DFT results

Crystal	Symmetry	Case	Theory	Remark	V/N [Å^3/atom]	expt.
tetragonal Ca2VO4	I4/mmm	-	DFT (r2SCAN)	-	11.9	-
orthorhombic ordered Rb0.5Li0.5Cl	Cmcm	-	MACE-MPA-0 (machine-learned potential)	-	28.1	-
cubic Mn3Pt	Pm-3n	-	hybrid DFT (HSE06)	not the ground state	16.6	Mn3Pt (Pm-3m): volume = 14.08 Å³/atom (diffraction)
NaYTeSe	R3m	-	r2SCAN+rVV10	-	28.0	-
orthorhombic Cr7C3	Pnma	-	r2SCAN0	-	11.4	volume = 9.63 Å³/atom (diffraction)
orthorhombic W	Cccm	-	DFT-PBEsol	-	16.1	W (Im-3m): volume = 15.85 Å³/atom (298 K, diffraction)
hcp Sn	-	-	DFT (r2SCAN)	-	27.0	Sn (I41/amd): volume = 27.06 Å³/atom (298 K, diffraction)
RbMgPdF6	Imma	-	DFT (r2SCAN)	-	15.7	-
BaGa2TiO6	P3m1	-	DFT (r2SCAN)	-	11.9	-
Ba6Bi2ON	Fm-3m	-	r2SCAN+rVV10	-	32.6	-
tetragonal SrZn2Ga6	P4/mmm	-	DFT (r2SCAN)	-	19.5	-
trigonal Ba3Ho2OsO9	P-3m1	-	DFT (r2SCAN)	-	15.2	-
tetragonal In2S3	I4_1/amd	-	DFT (r2SCAN)	-	24.1	volume = 23.49 Å³/atom (293 K, diffraction)
monoclinic BaSnSiS4	P2_1/m	-	r2SCAN+rVV10	-	25.0	-
trigonal Mn4Fe2Ga3	P-3m1	-	DFT (r2SCAN)	-	13.6	-
Ba3SrBi6Se13	P21/m	-	r2SCAN+rVV10	-	30.2	-
tetragonal Y3Co2In	P4/mmm	-	DFT (r2SCAN)	-	22.0	-
triclinic K4CrO4	P-1	-	r2SCAN+U	-	18.3	-
Sr2Au3Sb	Fmmm	-	DFT (r2SCAN)	-	26.9	-
orthorhombic Ti3Sn	Cmcm	-	DFT (r2SCAN)	-	17.8	-
rhombohedral Mg2Cu3S4Te	R3m	+3% strain applied along the [0001] axis	PET-OMat-S (machine-learned potential)	-	21.6	-
CdH12TeO9	R3	-	hybrid DFT (HSE06)	-	9.8	-
trigonal In7Sn2	P-31m	-0.8% equibiaxial strain in (11-20)	DFT-PBEsol	-	25.6	-
monoclinic Al3Ga3S6TeSe2	Cm	-	DFT (r2SCAN)	-	23.6	-
monoclinic Ag2PO3F	C2/c	-	DFT (r2SCAN)	-	13.4	volume = 13.63 Å³/atom (293 K, diffraction)
orthorhombic ordered Ba0.5Sr0.5Sn	Pmc2_1	-	DFT (r2SCAN)	-	37.3	-
monoclinic ordered InSe0.5S0.5	Cm	-	r2SCAN+D3(BJ)	-	25.4	-
La3BiSb2	Immm	-	r2SCAN+rVV10	-	35.3	-
orthorhombic Mg8RuPd2	Immm	-	DFT (r2SCAN)	-	18.1	-
monoclinic ordered Sr0.5Ca0.5SbN	Pm	-	GAM	-	23.8	-
tetragonal ordered In2.5Ga0.5Te4	I-4	at a pressure of 1.5 GPa	DFT (r2SCAN)	-	31.7	-
rhombohedral NiTe2	R-3m	-	rVV10	-	26.4	NiTe2 (P-3m1): volume = 22.94 Å³/atom (diffraction)